## Ag2In2SeSTe2 (R3m), 2 + 2 superlattice
DFT (PBEsol) results
volume: 30 Å³/atom

## La2Ir2Ga (Immm)
r2SCAN meta-GGA results
volume: 22 Å³/atom

## Ba3Sr4IClF12 (P-6)
r2SCAN meta-GGA results
volume: 18 Å³/atom

## Ga3Al2As2Sb3 (R3m)
HSE06 hybrid DFT results
volume: 26 Å³/atom

## B2 TiRu (Pm-3m)
OFR2 results
volume: 14 Å³/atom
observed: volume 14.47 Å³/atom (diffraction)

## AlB2-type hafnium diboride (P6/mmm)
r2SCAN meta-GGA results
volume: 10 Å³/atom
observed: volume 9.90 Å³/atom (diffraction)

## Sr3SbAs (Pmmn)
r²SCAN+rVV10 results
volume: 35 Å³/atom

## Sc2Au3Ag (P4mm)
DFT (PBEsol) results
volume: 18 Å³/atom

## Al4SiC4 (P63mc)
r2SCAN meta-GGA results
volume: 11 Å³/atom
observed: volume 11.20 Å³/atom (298 K, diffraction)

## Mo5Cr (C2/m)
r2SCAN meta-GGA results
volume: 15 Å³/atom

## Y4GaSnO (Cmcm)
r2SCAN meta-GGA results
volume: 24 Å³/atom

## K4BN2Cl (Cmmm)
r2SCAN meta-GGA results
volume: 23 Å³/atom

## Cs3CuF6 (P-1), at 6 GPa
DFT (PBEsol) results
volume: 18 Å³/atom

## chlorine monofluoride (I4mm)
r²SCAN+rVV10 results
volume: 23 Å³/atom

## KWSbO6 (Ima2)
r2SCAN meta-GGA results
volume: 15 Å³/atom

## VMnGa (I4mm)
r2SCAN meta-GGA results
volume: 13 Å³/atom

## KLaI4 (P4/mmm)
DFT (PBEsol) results
volume: 41 Å³/atom

## BaTe5 (Cmmm)
r²SCAN+rVV10 results
volume: 33 Å³/atom

## Na3MnZr2Se6 (C2/m)
r2SCAN meta-GGA results
volume: 23 Å³/atom

## In3Ga3Sb2P4 (Cm)
CHGNet 0.3.0+D3(BJ) (machine-learned potential) results
volume: 25 Å³/atom

## Hf3S2Te4 (P3m1)
r²SCAN+rVV10 results
volume: 28 Å³/atom

## MgAu2SiS4 (I-42m)
r2SCAN meta-GGA results
volume: 21 Å³/atom

## ordered Sn0.25Ge0.125Si0.625 (P3m1), biaxial ε∥ = -1.6%, (0001) plane
TPSS results
volume: 24 Å³/atom

## PbScPuO6 (P-31c)
r2SCAN meta-GGA results
volume: 15 Å³/atom